Calculated properties

DFT (r2SCAN) predicts that CaRhSn3 (I4mm) has an unscreened Drude ħω_p of 4.02 eV, an unscreened plasma energy (minimum over polarisation directions) of 3.70 eV, a ħω of the lowest plasmon of 13.38 eV, a plasmonic FOM (−Re ε/Im ε) at 633 nm of 0.04, a solar absorptance of an opaque sample of 38 % and a T_vis of a 10 nm film of 24 %. DFT (r2SCAN) gives TiMn (Pm-3m) an unscreened Drude ħω_p of 5.01 eV, a ħω of the lowest plasmon of 9.79 eV, a solar absorptance of an opaque sample of 44 %, a T_vis of a 10 nm film of 28 % and an avg. Im ε_inter for λ from 800 to 2500 nm of 33. DFT (r2SCAN) gives Zr6CoPd2 (P-62m) an unscreened Drude ħω_p of 2.92 eV, an unscreened plasma energy (minimum over polarisation directions) of 2.13 eV, a ħω of the lowest plasmon of 12.29 eV, a plasmonic FOM (−Re ε/Im ε) at 633 nm of 0.25, a solar absorptance of an opaque sample of 36 % and a T_vis of a 10 nm film of 21 %. DFT (r2SCAN) predicts that FeCo5 (P4/mmm) has an unscreened Drude ħω_p of 7.20 eV, an unscreened plasma energy (minimum over polarisation directions) of 6.63 eV, a ħω of the lowest plasmon of 12.05 eV, a plasmonic FOM (−Re ε/Im ε) at 633 nm of 0.38, a solar absorptance of an opaque sample of 31 % and a T_vis of a 10 nm film of 21 %. DFT (r2SCAN) predicts that TbRhSn (P-62m) has an unscreened Drude ħω_p of 3.41 eV, an unscreened plasma energy (minimum over polarisation directions) of 2.77 eV, a ħω of the lowest plasmon of 14.77 eV, a solar absorptance of an opaque sample of 50 %, a T_vis of a 10 nm film of 23 % and an energy width ΔE of the hyperbolic window of 0.00 eV. DFT (r2SCAN) predicts that Ta3SbS8 (P63mc) has an unscreened Drude ħω_p of 2.54 eV, an unscreened plasma energy (minimum over polarisation directions) of 0.66 eV, a ħω of the lowest plasmon of 1.12 eV, a width of the transparent region above the plasmon frequency of 0.00 eV, a solar absorptance of an opaque sample of 63 % and a T_vis of a 10 nm film of 46 %. DFT (r2SCAN) gives LaPtAl2 (Cmcm) an unscreened Drude ħω_p of 3.74 eV, an unscreened plasma energy (minimum over polarisation directions) of 3.27 eV, a ħω of the lowest plasmon of 13.95 eV, a plasmonic FOM (−Re ε/Im ε) at 633 nm of 0.11, a solar absorptance of an opaque sample of 44 % and a T_vis of a 10 nm film of 25 %. DFT (r2SCAN) gives Ca3Au4Al7 (C2/m) an unscreened Drude ħω_p of 4.08 eV, an unscreened plasma energy (minimum over polarisation directions) of 3.04 eV, a ħω of the lowest plasmon of 13.58 eV, a plasmonic FOM (−Re ε/Im ε) at 633 nm of 0.53, a solar absorptance of an opaque sample of 32 % and a T_vis of a 10 nm film of 22 %. DFT (r2SCAN) predicts that Y2NbIr4Ga3 (P-4m2) has an unscreened Drude ħω_p of 2.94 eV, an unscreened plasma energy (minimum over polarisation directions) of 2.47 eV, a ħω of the lowest plasmon of 15.45 eV, a solar absorptance of an opaque sample of 47 %, a T_vis of a 10 nm film of 24 % and an energy width ΔE of the hyperbolic window of 0.00 eV. DFT (r2SCAN) gives Ag4Au4In (I4/mmm) an unscreened Drude ħω_p of 7.63 eV, a plasmonic FOM (−Re ε/Im ε) at 633 nm of 4.0, a solar absorptance of an opaque sample of 16 %, a T_vis of a 10 nm film of 50 %, an energy width ΔE of the hyperbolic window of 0.00 eV and an avg. Im ε_inter for λ from 800 to 2500 nm of 28. DFT (r2SCAN) gives Ca2Pt3In (R-3m) an unscreened Drude ħω_p of 4.04 eV, an unscreened plasma energy (minimum over polarisation directions) of 3.81 eV, a ħω of the lowest plasmon of 11.01 eV, a plasmonic FOM (−Re ε/Im ε) at 633 nm of 0.59, a solar absorptance of an opaque sample of 35 % and a T_vis of a 10 nm film of 31 %. DFT (r2SCAN) predicts that V3Fe4Zn (R-3m) has an unscreened Drude ħω_p of 3.20 eV, a ħω of the lowest plasmon of 15.77 eV, a solar absorptance of an opaque sample of 42 %, a T_vis of a 10 nm film of 22 %, an energy width ΔE of the hyperbolic window of 0.00 eV and an avg. Im ε_inter for λ from 800 to 2500 nm of 44. DFT (r2SCAN) gives BaAu4Al8Ge (P4mm) an unscreened Drude ħω_p of 4.43 eV, an unscreened plasma energy (minimum over polarisation directions) of 2.03 eV, a ħω of the lowest plasmon of 14.17 eV, a solar absorptance of an opaque sample of 41 %, a T_vis of a 10 nm film of 37 % and an energy width ΔE of the hyperbolic window of 0.00 eV. DFT (r2SCAN) predicts that Mg14HfZn (P-6m2) has an unscreened Drude ħω_p of 4.04 eV, an unscreened plasma energy (minimum over polarisation directions) of 3.19 eV, a ħω of the lowest plasmon of 11.35 eV, a plasmonic FOM (−Re ε/Im ε) at 633 nm of 1.3, a solar absorptance of an opaque sample of 19 % and a T_vis of a 10 nm film of 21 %. DFT (r2SCAN) predicts that Ta2RhGa3 (P63/mmc) has an unscreened Drude ħω_p of 3.22 eV, an unscreened plasma energy (minimum over polarisation directions) of 2.89 eV, a ħω of the lowest plasmon of 19.20 eV, a solar absorptance of an opaque sample of 45 %, a T_vis of a 10 nm film of 26 % and an energy width ΔE of the hyperbolic window of 0.00 eV. DFT (r2SCAN) gives La3IrIn (Cmmm) an unscreened Drude ħω_p of 2.55 eV, an unscreened plasma energy (minimum over polarisation directions) of 1.92 eV, a ħω of the lowest plasmon of 10.95 eV, a plasmonic FOM (−Re ε/Im ε) at 633 nm of 0.03, a solar absorptance of an opaque sample of 43 % and a T_vis of a 10 nm film of 27 %. DFT (r2SCAN) predicts that LaNi2Cu (R3m) has an unscreened Drude ħω_p of 4.12 eV, an unscreened plasma energy (minimum over polarisation directions) of 3.00 eV, a ħω of the lowest plasmon of 8.91 eV, a solar absorptance of an opaque sample of 41 %, a T_vis of a 10 nm film of 24 % and an energy width ΔE of the hyperbolic window of 0.00 eV. DFT (r2SCAN) predicts that hcp iron (P6_3/mmc) has an unscreened Drude ħω_p of 6.98 eV, an unscreened plasma energy (minimum over polarisation directions) of 6.86 eV, a ħω of the lowest plasmon of 14.51 eV, a plasmonic FOM (−Re ε/Im ε) at 633 nm of 0.17, a solar absorptance of an opaque sample of 36 % and a T_vis of a 10 nm film of 23 %. Measurements on Fe (Im-3m) find a plasma energy of 4.09 eV (Drude fit by eye to infrared optical constants). DFT (r2SCAN) predicts that Mg6InGa2 (Immm) has an unscreened Drude ħω_p of 4.97 eV, an unscreened plasma energy (minimum over polarisation directions) of 4.76 eV, a ħω of the lowest plasmon of 12.04 eV, a plasmonic FOM (−Re ε/Im ε) at 633 nm of 0.83, a solar absorptance of an opaque sample of 22 % and a T_vis of a 10 nm film of 15 %. DFT (r2SCAN) predicts that Sc2RhSi3 (P6_3/mmc) has an unscreened Drude ħω_p of 2.82 eV, an unscreened plasma energy (minimum over polarisation directions) of 2.69 eV, a ħω of the lowest plasmon of 17.90 eV, a solar absorptance of an opaque sample of 47 %, a T_vis of a 10 nm film of 22 % and an energy width ΔE of the hyperbolic window of 0.00 eV. DFT (r2SCAN) predicts that ScMgHf2N (P4/mmm) has an unscreened Drude ħω_p of 4.05 eV, an unscreened plasma energy (minimum over polarisation directions) of 3.97 eV, a solar absorptance of an opaque sample of 49 %, a T_vis of a 10 nm film of 26 % and an energy width ΔE of the hyperbolic window of 0.00 eV. DFT (r2SCAN) predicts that Mg2Rh2Ga3 (C2/m) has an unscreened Drude ħω_p of 4.66 eV, an unscreened plasma energy (minimum over polarisation directions) of 3.59 eV, a ħω of the lowest plasmon of 16.00 eV, a plasmonic FOM (−Re ε/Im ε) at 633 nm of 0.03, a solar absorptance of an opaque sample of 40 % and a T_vis of a 10 nm film of 29 %. DFT (r2SCAN) predicts that Hf3Mo2Pt (P-3m1) has an unscreened Drude ħω_p of 4.53 eV, an unscreened plasma energy (minimum over polarisation directions) of 4.17 eV, a ħω of the lowest plasmon of 13.88 eV, a plasmonic FOM (−Re ε/Im ε) at 633 nm of 0.17, a solar absorptance of an opaque sample of 38 % and a T_vis of a 10 nm film of 20 %. DFT (r2SCAN) gives L12 Mn3Ir (Pm-3m) an unscreened Drude ħω_p of 4.31 eV, a ħω of the lowest plasmon of 21.22 eV, a solar absorptance of an opaque sample of 41 %, a T_vis of a 10 nm film of 14 % and an avg. Im ε_inter for λ from 800 to 2500 nm of 26.